First-principles data

Q: What does r2SCAN give for Ga<sub>3</sub>CuP<sub>2</sub>Se<sub>2</sub> (P-4m2) (at 600 K)?
A: The size of cubic forces relative to harmonic forces in per cent for classical thermal motion is 25, the percent of heat-carrying phonon scattering due to four-phonon processes is 22 and the percentage contribution of tunneling to thermal conductivity is 3.

Task: estimate the r2SCAN+rVV10 result for the neutral point defect V<sub>Rh</sub> in Ti<sub>2</sub>Ru<sub>3</sub>RhAl<sub>2</sub> intermetallic (Pmm2) (32-atom cell, from the pure elements).
Answer: energy of formation 3.06 eV

Q: What does r2SCAN + spin-orbit coupling give for electron carriers in naldrettite (Pd<sub>2</sub>Sb) (remark: The undoped crystal's own electrons and holes change the coefficient by 10 μV/K or more up to 10²¹ per cm³ at 300 K, up to 10²¹ at 600 K and up to 10²¹ at 900 K, and the second set's often at heavier doping and lower temperature too. Those values, of which some even have their sign reversed, hang on the overlap, and on giving electrons and holes the same relaxation time. HSE06 gives these bands no gap)?
A: The maximum power factor per unit relaxation time (PF/τ) at 300 K is 0.079 ×10¹⁰ W/(m K² s).

As measured, Er2FeSi2 (C2/m) has a volume of 18.53 Å³/atom (diffraction).
Task: estimate the r2SCAN result for erbium iron silicide (Er<sub>2</sub>FeSi<sub>2</sub>) (C2/m).
Answer: V/N 18.7 A^3/atom

Q: What does optB86b-vdW give for Y<sub>8</sub>InSn<sub>5</sub> intermetallic (I-4)?
A: The density of states N(E) averaged over approximately E<sub>F</sub> ± 0.4 eV is 0.607 states/eV per atom.

Task: estimate the r2SCAN result for Zr2RhGe2 (C2/m).
Answer: elastic stiffness C11 240 GPa, elastic stiffness C12 135 GPa, elastic stiffness C13 105 GPa, elastic stiffness C22 233 GPa, elastic stiffness C23 110 GPa and elastic stiffness C33 246 GPa

Task: estimate the r2SCAN+U result for NiGeTeO<sub>6</sub> (P-31c).
Answer: antiferromagnetic ordering temperature 16 K, magnetic transition temperature (MFA) 22 K and Curie–Weiss temperature -21 K

Q: What does r2SCAN give for Sc<sub>6</sub>MnIr<sub>5</sub> intermetallic (Cmmm)?
A: The density of states at the Fermi level with spin-orbit coupling is 0.30 per eV per atom and the cohesive energy with SOC is 5.87 eV/atom.